* Sr2PtI (space group P21/m): r2SCAN+rVV10 atomic volume 32.1 Å³ per atom
* α-silver orthovanadate: optB86b-vdW atomic volume 14.4 Å³ per atom [experiment: volume 14.55 Å³/atom (153 K, diffraction)]
* CsGaMg₂Se₄ (space group #121): PET-OMAD-S (machine-learned potential) atomic volume 28.0 Å³ per atom
* ZrSi2-type hafnium digermanide: r²SCAN atomic volume 17.8 Å³ per atom [experiment: volume 18.03 Å³/atom (diffraction)]
* C₄PtSi₄Sn (space group #156), +1.5% biaxial strain in the (11-20) plane: HSE06 atomic volume 12.9 Å³ per atom
* BiCuO₈W₂ (space group #1), at 5 GPa: PET-MAD-S 1.6+D3(BJ) (machine-learned potential) atomic volume 12.3 Å³ per atom [experiment: BiCuO8W2 (P1) at ambient pressure: volume 13.12 Å³/atom (diffraction)]
* copper monotelluride (space group #164): r2SCAN+rVV10 atomic volume 23.5 Å³ per atom [experiment: CuTe (Pmmn): volume 21.37 Å³/atom (diffraction)]
* ordered Hf₀.₅Zr₀.₅CuGa (space group #187), P-6m2 order with 50% unlike pairs: PBEsol atomic volume 15.9 Å³ per atom
* C₁₃H₁₃Cl₄N₂OSb (space group #2): r2SCAN+rVV10 atomic volume 11.8 Å³ per atom
* Mg2BiI (space group P4/mmm): PET-OMat-S (machine-learned potential) atomic volume 29.5 Å³ per atom
* FePd2Ni (space group P2/m), at 8 GPa: EAM (force field) atomic volume 12.7 Å³ per atom
* Ga₂MgPd₈ (space group #12): r²SCAN atomic volume 14.9 Å³ per atom